With r²SCAN, we obtain for YIr3B2 [P6/mmm] a real relative permittivity (n² − k²) at 633 nm of 9.5 and an imaginary permittivity ε″ at 633 nm of 18.

Calculations on Pd<sub>9</sub>Mg<sub>2</sub>Te [P4/mmm] with r²SCAN yield a principal EFG component V<sub>zz</sub> at the Mg site of 0.13 ×10²¹ V/m², a η<sub>Q</sub>(Mg) of 0.00, an abs(C<sub>Q</sub>) for Mg of 0.639 MHz, a highest ν<sub>NQR</sub>(Mg) of 0.192 MHz, a principal EFG component V<sub>zz</sub> at the Te site of 7.56 ×10²¹ V/m² and a η<sub>Q</sub>(Te) of 0.00.

Calculations on MgPtAg2 [P4/mmm] with r²SCAN yield a mean Bader charge on magnesium atoms of 1.61 e, a mean Bader charge on platinum atoms of -1.14 e and a mean Bader charge on silver atoms of -0.24 e.

Calculations on Tm on top of InGaP<sub>2</sub>(110) with r²SCAN yield a specific interface energy γ<sub>i</sub> of -3.59 J/m².

With r²SCAN+U, we obtain for LaCrSeO6 [P-31c] (at 600 K) a cutoff frequency for 50% of the phonon heat transport in 100 nm grains of 88 cm⁻¹ and a cutoff frequency for 90% of the phonon heat transport in 100 nm grains of 355 cm⁻¹.

Measurements on MnCs3Br5 (I4/mcm) find a density of 3.95 g/cm³ (Cs3CoCl5 type, X-ray density, X-ray powder diffraction). Calculations on MnCs<sub>3</sub>Br<sub>5</sub> [I4/mcm] with r²SCAN+U+rVV10 yield a hull distance of 13 meV/atom and a calculated density of 4.10 g/cm^3.

With r²SCAN, we obtain for Ir<sub>5</sub>Rh<sub>3</sub> [P4/mmm] a shortest Ir–Ir distance of 2.68 Å, a nearest-neighbour Rh–Ir distance of 2.70 Å and a shortest Rh–Rh distance of 2.70 Å.

With r²SCAN + spin-orbit coupling, we obtain for p-type carriers in GaBiSrO<sub>4</sub> [Cmcm] a Seebeck coefficient at 900 K and a carrier concentration of 1e+18 cm⁻³ of 782 μV K⁻¹, a Seebeck coefficient at 900 K and a carrier concentration of 1e+19 cm⁻³ of 583 μV K⁻¹, a Seebeck coefficient at 900 K and a carrier concentration of 1e+20 cm⁻³ of 385 μV K⁻¹ and a Seebeck coefficient at 900 K and a carrier concentration of 1e+21 cm⁻³ of 189 μV K⁻¹.

Calculations on VTi<sub>5</sub>Sb<sub>2</sub> [P-4m2] with r²SCAN yield a Fermi-level density of states g(E<sub>F</sub>) in the presence of SOC of 1.06 per eV per atom.

With r²SCAN, we obtain for Ga<sub>2</sub>PtLa<sub>8</sub> [C2/m] an elastic stiffness constant C<sub>11</sub> of 48.0 GPa, an elastic stiffness constant C<sub>12</sub> of 33.8 GPa, an elastic stiffness constant C<sub>13</sub> of 26.9 GPa, an elastic stiffness constant C<sub>22</sub> of 69.2 GPa, an elastic stiffness constant C<sub>23</sub> of 40.5 GPa and an elastic stiffness constant C<sub>33</sub> of 58.2 GPa.

Calculations on Na2PtO3 [Fddd] (at 600 K) with r²SCAN yield an a-axis lattice thermal conductivity of a single 100 nm grain of 3.2 W m-1 K-1, a κ<sub>L</sub> along b in a single 100 nm grain of 3.9 W m-1 K-1 and a c-axis κ<sub>ph</sub> within one 100 nm crystallite of 3.7 W m-1 K-1.

Calculations on a sheet of GaSeF [Pnnm] (1 layer) with rev-vdW-DF2 yield a cleavage energy E<sub>cl</sub> of 0.33 J/m².

Calculations on skutterudite IrP3 [Im-3] with r²SCAN yield a dimensionless Fröhlich coupling strength for electrons of 0.259, an electron polaron binding energy E<sub>p</sub> of 10 meV, an electron polaron effective mass of 0.79 m_0, a hole Fröhlich parameter α<sub>h</sub> of 0.109, a stabilisation energy of the hole polaron of 4.4 meV and a hole-polaron mass m<sub>pol</sub> of 0.15 m_0.

Calculations on VS (vanadium(II) sulfide) [C2/m] with r²SCAN+rVV10 yield a largest atom-resolved magnetic moment of 2.39 μ_B, a net magnetization of 0.00 T and a ferromagnetic stabilization energy relative to the lowest competing magnetic order of -260 meV per magnetic atom.

With r²SCAN, we obtain for CuYTe<sub>2</sub> [P2/m] a calculated density of 6.04 g/cm^3, an E<sub>compound</sub> − E<sub>competing</sub> phases of 25 meV/atom and a cohesive energy of 4.20 eV atom⁻¹.

With r²SCAN, we obtain for TlHF<sub>3</sub> [C2/c] a principal EFG component V<sub>zz</sub> at the H site of 1.31 ×10²¹ V/m², a η<sub>Q</sub>(H) of 0.05, an abs(C<sub>Q</sub>) for H of 0.091 MHz and a highest ν<sub>NQR</sub>(H) of 0.069 MHz.

Calculations on BiMnLi [P4/nmm] with PBEsol (remark: not the ground state) yield a cell volume per atom of 22.9 A^3/atom.

With EV93, we obtain for a (100)-oriented Sn<sub>5</sub>Mg<sub>2</sub> surface [P4/mbm] (slab thickness = 10.4 Å) (remark: doubtful) an average DOS within approximately ±0.2 eV of the Fermi level of 0.458 states/eV per atom.

With r²SCAN + spin-orbit coupling, we obtain for NbOI3 [C2] a valence-band spin splitting of 24 meV, a VB spin-splitting coefficient α of 0.46 eV Å and a spin-splitting energy ΔE (CB) of 7 meV.

Calculations on Al<sub>5</sub>Cu<sub>6</sub>Sc<sub>2</sub> [Pm-3] with r²SCAN yield an E<sub>f</sub> of -0.41 eV atom⁻¹.

With PBEsol, we obtain for Ga<sub>8</sub>Ni<sub>3</sub>Co<sub>4</sub>Li<sub>3</sub> [Cmmm] (remark: the magnetic order is undecided) a largest atom-resolved magnetic moment of 1.33 μ_B, a net magnetization of 0.00 T, an unsigned degree of spin polarisation at E<sub>F</sub> of 0.00 % and a ferromagnetic stabilization energy relative to the lowest competing magnetic order of 0.0 meV per magnetic atom.

With r²SCAN, we obtain for Co<sub>2</sub>CaSi<sub>2</sub>N [I4/mmm] a bulk modulus of 154 GPa.

As measured, Sr3(PO4)2 (R-3m) has a volume of 12.76 Å³/atom (diffraction). With r²SCAN, we obtain for palmierite-type tristrontium phosphate a cell volume per atom of 12.8 A^3/atom.

With r²SCAN+U, we obtain for CaMnO7P2 [P2_1/c] a principal EFG component V<sub>zz</sub> at the Ca site of -1.08 ×10²¹ V/m², a η<sub>Q</sub>(Ca) of 0.47, an abs(C<sub>Q</sub>) for Ca of 1.06 MHz, a highest ν<sub>NQR</sub>(Ca) of 0.223 MHz, a principal EFG component V<sub>zz</sub> at the Mn site of 5.86 ×10²¹ V/m² and a η<sub>Q</sub>(Mn) of 0.37.